First-principles data

compound, symmetry, system, experiment, method, volume [Å³/atom]
TiNi2Pt, Fm-3m, -, -, SevenNet-0 (machine-learned potential), 13.1
rock-salt SrSe, Fm-3m, -1.2% biaxial strain in the (001) plane, unstrained SrSe (Fm-3m): volume 30.23 Å³/atom (diffraction), optB88-vdW, 30.1